Laboratory data

SmIO (P4/nmm, 6 atoms per cell) by measurement -> unit cell volume 147.7 Å³
Ti2Ni (E9_3, Fd-3m, 96 atoms per cell) by measurement -> unit cell volume 1439 Å³
TiC (Fm-3m, 8 atoms per cell, 298 K) by measurement -> unit cell volume 80.49 Å³
NiHg (P4/mmm, 2 atoms per cell, diffraction) by measurement -> unit cell volume 27.98 Å³
Pr(FeSb3)4 (Im-3, Z = 2, polycrystal, powder X-ray diffraction) by measurement -> unit cell volume 763.1 Å³
Cd3As2 (body-centred tetragonal I41/acd, I41/acd, Z = 32, single crystal, X-ray diffraction) by measurement -> unit cell volume 4093 Å³
CeSnPd (Pnma, Z = 4, diffraction) by measurement -> unit cell volume 283.3 Å³
NaIO4 (tetragonal, I41/a, 24 atoms per cell) by measurement -> unit cell volume 339.7 Å³
CaMg2Bi2 (CaAl2Si2 type, trigonal, P-3m1, 5 atoms per cell, 300 K, neutron powder diffraction) by measurement -> unit cell volume 148.9 Å³
RbPrTe4 (P4/nbm, 12 atoms per cell, diffraction) by measurement -> unit cell volume 436.7 Å³
YGaO3 (hexagonal, P63cm, 30 atoms per cell) by measurement -> unit cell volume 370 Å³
Ni3S4 (polydymite, Fd-3m, Z = 8) by measurement -> unit cell volume 845.8 Å³
CsO2 (I4/mmm, Z = 2, 295 K, synchrotron X-ray powder diffraction) by measurement -> unit cell volume 146.3 Å³
PH10C6NO5 (P-1, Z = 2, 293 K, diffraction) by measurement -> unit cell volume 427.7 Å³
KMgF3 (perovskite, Pm-3m, 5 atoms per cell) by measurement -> unit cell volume 64 Å³
BP (zincblende, F-43m, Z = 4) by measurement -> unit cell volume 92.35 Å³